Simulation summary

crystal & symmetry & case & method & remark & result & measured \\
\hline
SrPbHgO2ICl & Cm & - & DFT-r2SCAN & doubtful & hole conductivity effective mass (directional harmonic mean) 0.966 m_0 & - \\
Y3As2Bi & P-3m1 & (10-10) surface plane, 14.3-Å-thick slab & DFT-r2SCAN & - & surface energy σ 1.6 J m-2 & - \\
Si-B-Zr-O-N glass (cation ratio Si:B:Zr = 86:7:7, N/(N+O) = 0.74) & - & - & DFT-r2SCAN & a learned potential made the glass & static k value 8.390 & - \\
Hf2Fe3Pt & P63/mmc & - & DFT-r2SCAN & - & unscreened Drude plasma energy 2.03 eV; unscreened plasma energy (minimum over polarisation directions) 1.93 eV; lowest plasmon energy ħω_pl 16.82 eV; plasmonic quality factor −ε1/ε2 at 633 nm 0.04; opaque-surface solar absorptance α_sol 38 %; daylight transmittance of a 10 nm film 18 % & - \\
Cr4SnSe8 & F-43m & - & DFT-r2SCAN & - & K0 51 GPa & - \\
YCu2Si2 & I4/mmm & - & vdW-DF3-opt2 & - & atomic volume 15 Å³/atom & - \\
Ta5Ge & Cmmm & - & PET-OMAD-S (machine-learned potential) & - & lowest zone-centre optic mode frequency (negative when imaginary) 64.13 cm⁻¹ & - \\
CsCuBr3 & C2221 & (001) surface, ending in CsBr over Br, from the bulk band edges & DFT-HSE06 & - & CBM depth below vacuum 4.6 eV & - \\
LiGaGeO4 & R-3 & - & DFT-r2SCAN & without LO-TO splitting & ω_max(Γ) 866 cm⁻¹ & - \\
CdZnO2 & I41/amd & - & DFT-PBEsol & - & average DOS within approximately ±0.2 eV of the Fermi level 0.129 states/eV per atom & - \\
Ag8Ge & I4/mmm & - & DFT-r2SCAN & - & mass density 9.974 g/cm3; mean NN distance 2.887 Å; cell length a 8.782 Å; length of lattice vector c 4.039 Å; ⟨dNN⟩ (Ag site, 12-fold coordination) 2.904 Å & - \\
Ca2UMoO6 & R3 & - & r²SCAN+U & - & convex hull distance ΔE_hull 23 meV per atom; mass density 6.15 g/cm3 & - \\
Zr2TiNi3PdAs4 & Pm & - & DFT-r2SCAN & - & Zr 4d orbital occupancy per atom 3.1; Zr 4d-band center vs. EF (occupied states) -3.04 eV; Ti 3d orbital occupancy per atom 2.9; Ti 3d-band center vs. EF (occupied states) -2.25 eV; Ni 3d orbital occupancy per atom 8.9; Ni 3d-band center vs. EF (occupied states) -2.26 eV & - \\
Ba2Nb5O9 & P4/mmm & biaxially strained by +1% in the (001) plane & DFT-PBEsol & - & atomic volume 13 Å³/atom & unstrained Ba2Nb5O9 (P4/mmm): volume 13.29 Å³/atom (diffraction) \\
CaAl2Ge2 & P-3m1 & - & DFT-r2SCAN & - & Pugh's ratio B/G 1.34; speed of sound (longitudinal) 5.89 km/s; transverse acoustic velocity 3.61 km/s; average speed of sound 3.98 km/s; TD 426 K; κL,min 0.94 W/m·K & - \\
HfTi2NiPd3As4 & Pm & - & DFT-r2SCAN & metallic, and in good metals electrons carry most of the heat & Pugh's ratio B/G 2.41; speed of sound (longitudinal) 5.01 km/s; transverse acoustic velocity 2.59 km/s; average speed of sound 2.90 km/s; TD 339 K; κL,min 0.87 W/m·K & - \\